compound; symmetry; case; lab value; functional; result
monoclinic Ag8Au2Ga; C2/m, #12; -; -; DFT-r2SCAN; "R(450 nm) 66 %; R(550 nm) 86 %; R(633 nm) 89 %; R(650 nm) 90 %"
orthorhombic CuPSe; Pnma, #62; -; -; PBEsol+D3(BJ); theoretical energy gap 0.0 eV
TiAlO3; P-1, #2; statistically disordered mixed crystal; -; DFT-HSE06; theoretical energy gap 1.2 eV
tetragonal CaZn6Ge2; P4/mmm, #123; -; -; DFT-r2SCAN; V/N 17 A^3/atom
orthorhombic Nd5Ni6In11; Cmmm, #65; -; -; DFT-r2SCAN; "G 44 GPa; E 113 GPa"
orthorhombic Ba3Ga3Ge2; Cmcm, #63; -; -; DFT-r2SCAN; "nearest-neighbour Ga–Ga distance 2.43 Å; shortest Ga–Ge bond length 2.57 Å; shortest Ba–Ge bond length 3.39 Å"
K3La2HoTe6; C2/m; -; -; r2SCAN+rVV10; "Te 5s orbital occupancy per atom 1.7; normalized first moment of the occupied Te 5s projected density of states about the VBM -9.78 eV; Te 5p orbital occupancy per atom 4.8; normalized first moment of the occupied Te 5p projected density of states about the VBM -1.38 eV"
orthorhombic CaHf4N6; Cmcm, #63; -; -; DFT-PBEsol; V/N 12 A^3/atom
orthorhombic LiCa2Br5; Cmcm, #63; -; -; r2SCAN+rVV10; "hull distance 64 meV atom⁻¹; E_coh 3.78 eV per atom; crystal density 3.09 g/cm3"
trigonal W3SnS6Se2; P3m1, #156; -; -; r2SCAN+D3(BJ); minimum optical phonon frequency ω_min at the Γ point (imaginary modes negative) 14.07 cm^-1
cubic boron monoarsenide; F-43m, #216; -; smallest direct gap 4.12 eV (zinc blende, 300 K, spectroscopic ellipsometry); DFT-HSE06; theoretical minimum direct band gap 4.11 eV
orthorhombic Er5Si4; -; -; -; DFT-r2SCAN; "CIE L* 75; a* -2; CIELAB b* 6; chroma C* 6"